Compound & Space group & Theory & Remark & Result & measured \\
\hline
monoclinic strontium iridium oxide Sr$_3$Ir$_2$O$_7$ & P2/c & r2SCAN meta-GGA & - & energy above hull 30 meV/atom; cohesive energy 5.32 eV/atom; density 7.94 g/cm³; formation energy with spin-orbit coupling -2.052 eV/atom & - \\
orthorhombic ThPN$_3$ & Cmcm & r2SCAN meta-GGA & - & energy above hull 0.0 meV/atom; cohesive energy 6.26 eV/atom; density 7.29 g/cm³; formation energy with spin-orbit coupling -1.519 eV/atom & - \\
C8H18N2NiS2 & Pc & r²SCAN+rVV10 & - & energy above hull 135 meV/atom; cohesive energy 4.15 eV/atom; density 1.63 g/cm³ & - \\
monoclinic barium tin sulfide Ba$_6$Sn$_7$S$_{20}$ & C2/c & r²SCAN+rVV10 & - & energy above hull 18 meV/atom; cohesive energy 4.28 eV/atom; density 4.22 g/cm³; formation energy with spin-orbit coupling -1.275 eV/atom & Ba6Sn7S20 (monoclinic): density 4.236 g/cm³ (calculated from lattice parameters, X-ray) \\
rhombohedral BaCo$_3$(CO$_3$)$_4$ & R3 & r²SCAN+U & - & energy above hull 58 meV/atom; density 4.17 g/cm³ & - \\
HfTcFeSb & F-43m & r2SCAN meta-GGA & - & energy above hull 169 meV/atom; cohesive energy 5.15 eV/atom; density 12 g/cm³; formation energy with spin-orbit coupling -0.186 eV/atom & - \\
triclinic ferrous titanate & P1 & r²SCAN+U & One compound that might be among its lowest competing phases, Fe15Ti13O42 (from the Materials Project, space group P1, with 70 atoms in its primitive cell), went uncalculated, so the energy above the hull may be too low & energy above hull 0.0 meV/atom & - \\
monoclinic rubidium lithium fluoride RbLiF$_2$ & C2/c & r2SCAN meta-GGA & - & energy above hull 4 meV/atom; cohesive energy 4.04 eV/atom; density 3.48 g/cm³ & - \\
LiTlIBr & P63mc & r²SCAN+rVV10 & - & energy above hull 98 meV/atom; cohesive energy 2.86 eV/atom; density 5.01 g/cm³; formation energy with spin-orbit coupling -1.085 eV/atom & - \\
hexagonal calcium vanadium oxide Ca$_5$V$_3$O$_{13}$ & P6$_3$/m & r2SCAN meta-GGA & - & energy above hull 9 meV/atom; cohesive energy 5.94 eV/atom; density 3.21 g/cm³ & - \\
monoclinic sodium zirconium bromide NaZrBr$_4$ & P2/m & r²SCAN+rVV10 & - & energy above hull 59 meV/atom; cohesive energy 3.77 eV/atom; density 4.14 g/cm³ & - \\
monoclinic lithium thulium indium chloride LiTmIn$_2$Cl$_6$ & P2$_1$/c & r²SCAN+rVV10 & 4f levels left out & energy above hull 8 meV/atom; density 4.01 g/cm³ & - \\